First-principles data

Task: estimate the r²SCAN result for Fe4NiRh3 [I4/mmm].
Answer: relative change in magnetic moment per unit volumetric strain, (dM/M)/(dV/V) 0.29 and inverse volume compressibility 205 GPa

Task: estimate the r²SCAN result for IrLu6O12 [R-3] (at a temperature of 600 K).
Answer: cubic-to-harmonic force ratio in percent at classical thermal displacements 20, four-phonon percentage of the total scattering rate of heat-carrying phonons 21 and off-diagonal contribution to lattice thermal conductivity in percent 27

Task: estimate the r²SCAN result for GeZr3 [P4_2/n] (at a temperature of 600 K) (remark: metallic, and in good metals electrons carry most of the heat; the lattice part leaves out scattering by electrons, so may be too high).
Answer: lattice thermal conductivity κL of an individual 100 nm crystallite along the a axis 1.7 W m-1 K-1, b-axis lattice thermal conductivity of a single 100 nm grain 1.7 W m-1 K-1 and grain-interior phonon thermal conductivity parallel to c at 100 nm grain size 2.1 W m-1 K-1

Task: estimate the r2SCAN+rVV10 with HSE06 band edges result for a monoclinic HZO(001) [ferroelectric hafnia (100)]/scheelite-type CaZnF4(001) junction.
Answer: VBM of the film relative to the substrate 1.93 eV and CBM of the film relative to the substrate -0.17 eV

Q: What does r²SCAN give for As4Na8Ti [Fd-3m]?
A: The shear modulus G is 15.5 GPa, the Young's modulus of elasticity is 39.1 GPa, the Poisson's coefficient ν is 0.26, the theoretical density is 2.73 g cm⁻³, the inverse volume compressibility is 27.4 GPa and the universal anisotropy factor AU is 0.29.

Task: estimate the r2SCAN with HSE06 band edges result for Si_{Al} in Al2GaN3 [Cc] (site at 0.5 0.08 0.5, multiplicity 4, Wyckoff letter a).
Answer: (+1/0) thermodynamic transition level above the valence band edge 4.49 eV and (+1/0) thermodynamic transition level below the conduction band edge 0.07 eV

Q: What does r2SCAN+rVV10 give for Cl6Hg3Te2U [P2_1/c]?
A: The computed band-gap energy is 1.08 eV.
In the lab, Cl6Hg3Te2U (monoclinic) shows a band gap of 2.6 eV (approximate).

Q: What does HSE06 give for CScTeY [P6_3mc]?
A: The computed band-gap energy is 0.00 eV.

Task: estimate the r²SCAN result for SnNb2O6 [C2/c] (+3% biaxial strain in the (001) plane).
Answer: computed band-gap energy 2.05 eV
In experiments on unstrained SnNb2O6 (C2/c), the optical gap is 2.33 eV (roughly, with about 2.45 eV in most powders from a flux, at an unstated temperature, by diffuse reflectance).

Task: estimate the r2SCAN, with independent particles result for C14 Laves phase Cr2Hf (gap: HSE06, wavelength: 365, period: 100, width: 30, height: 150).
Answer: n (film, λ = 365 nm) 2.65 and film k at 365 nm 3.45

Task: estimate the HSE06 result for Sc_{Y} (next to 3 Bi, 2 Ga and 10 Y) in Bi3Ga3Y10 [P-62m] (substituted fraction x = 1/20).
Answer: substitution energy 0.36 eV

Q: What does r²SCAN give for Ca3Ni4Sn4 [I-43m]?
A: The saturation magnetization is 0.074 T and the spin polarization at EF is -22 %.

Task: estimate the r²SCAN result for K4Ru2OF10 [I4/mmm].
Answer: electron mass parallel to the c-axis 32 m_e

Task: estimate the HSE06 result for Al3Nb2Pt [R-3m].
Answer: volume per atom 15.5 Å³/atom

Task: estimate the r²SCAN result for Ba2CuO4Zn [P4/mmm].
Answer: me* (∥ ab) 0.63 m_e

Task: estimate the r2SCAN+U result for Cl8Li2NpSr [P2/m].
Answer: volume per atom 27.3 Å³/atom

Task: estimate the r2SCAN+rVV10 result for cubic magnesium aluminate (100)/trigonal CaMg2Sb2(0001).
Answer: d_min (film–substrate) 1.92 Å

Task: estimate the PBEsol result for Cs2NaO4Sb [I-4].
Answer: polycrystalline shear modulus in the Voigt-Reuss-Hill approximation 6.87 GPa, E_VRH 19.22 GPa, elastic tensor component C11 65.37 GPa, elastic tensor component C12 18.32 GPa and elastic tensor component C13 27.75 GPa

Q: What does r2SCAN+rVV10 give for GaSiTe4 [I-4]?
A: The interband part of Im ε(ω) at a photon energy of 0.5 eV is 23, the interband part of Im ε(ω) at a photon energy of 0.75 eV is 7.5, the interband part of Im ε(ω) at a photon energy of 1 eV is 4.9, the interband part of Im ε(ω) at a photon energy of 1.25 eV is 2.9, the interband part of Im ε(ω) at a photon energy of 1.5 eV is 2.0 and the interband part of Im ε(ω) at a photon energy of 2 eV is 1.6.

Task: estimate the r²SCAN result for a (10-10)-oriented GdPPt surface [P-6m2] (top layer Gd, then Pt and, on the other side, top layer P, then Pt).
Answer: surface energy averaged over both terminations 1.79 J/m² and average isotropic surface stress (positive = tensile) 0.7 N/m

Q: What does r2SCAN+rVV10 give for Ca(N3)2·2H2O [P2_1/c]?
A: The elastic constant C11 is 119 GPa, the elastic constant C12 is 38.1 GPa, the elastic constant C13 is 30.6 GPa, the elastic constant C22 is 71.1 GPa, the elastic constant C23 is 22.8 GPa and the elastic constant C33 is 63.7 GPa.

Task: estimate the r²SCAN result for amorphous Cu59Pd13Zr7B21 alloy (at.%) (remark: a learned potential made the glass; this method failed its lab check).
Answer: κ_tot(300 K) 5.47 W m-1 K-1, thermal conductivity due to electrons at 300 K 4.78 W m-1 K-1 and κL(300 K) 0.68 W m-1 K-1

Q: What does r²SCAN give for AlSn4Sr2Zn3 [P-4m2]?
A: The unscreened Drude plasma energy is 4.75 eV, the lowest principal unscreened plasma frequency is 0.83 eV, the energy of the lowest plasmon mode is 12.37 eV, the absorptance averaged over the solar spectrum in the opaque limit is 40 %, the fraction of daylight transmitted by a 10-nm-thick film is 17 % and the bandwidth of hyperbolic dispersion is 0.76 eV.

Q: What does r2SCAN+rVV10 give for Cd4NaP3 [R-3m]?
A: The shear modulus G is 26 GPa and the Young's modulus of elasticity is 66 GPa.

Task: estimate the r²SCAN result for La3O8PuRb4 [R-3m].
Answer: m*_DOS (electrons) 1.0 m_e, conduction band effective density of states Nc at 300 K 2.5e+19 cm⁻³, spacing of the two lowest conduction bands in the spin channel of the CBM 0.00 eV, energy distance to the bottom of the conduction band of opposite spin 0.06 eV, density of states effective mass of holes 9.1 m_e and effective valence band density of states (300 K) 6.9e+20 cm⁻³

Task: estimate the r²SCAN result for Na2O3Ti [C2/c] (at a temperature of 300 K).
Answer: lattice thermal conductivity κL of an individual 100 nm crystallite along the a axis 6.5 W m-1 K-1, b-axis lattice thermal conductivity of a single 100 nm grain 3.8 W m-1 K-1 and grain-interior phonon thermal conductivity parallel to c at 100 nm grain size 7.7 W m-1 K-1

Task: estimate the r²SCAN result for hübnerite (MnO4W).
Answer: m_spin(Mn) 4.08 μB
In experiments on MnO4W (P2/c), the ordered moment is 4.5 μB (wolframite, monoclinic P2/c, for Mn, 9 K, neutron diffraction).

Q: What does r²SCAN give for the In–Ir antisite pair in In6IrO12 [R-3] (charge: 0)?
A: The energy cost of swapping two nearby atoms is 2.00 eV.

Q: What does r²SCAN give for Mg2Pd3Pt4 [C2/m]?
A: The E_f is -0.48 eV/atom.

Task: estimate the r2SCAN+D3(BJ) result for C6H11NSe5 [P1].
Answer: volume per atom 12.7 Å³/atom

Q: What does r2SCAN+rVV10 give for fcc palladium(111)/antifluorite potassium telluride (111) (remark: this method failed a lab check: work of separation)?
A: The work of interfacial separation is 1.06 J/m².

Task: estimate the r²SCAN result for Au5BiZn [P4/mmm].
Answer: reflectivity at 450 nm 66 %, reflectivity at 550 nm 70 %, reflectivity at 633 nm 77 % and reflectivity at 650 nm 78 %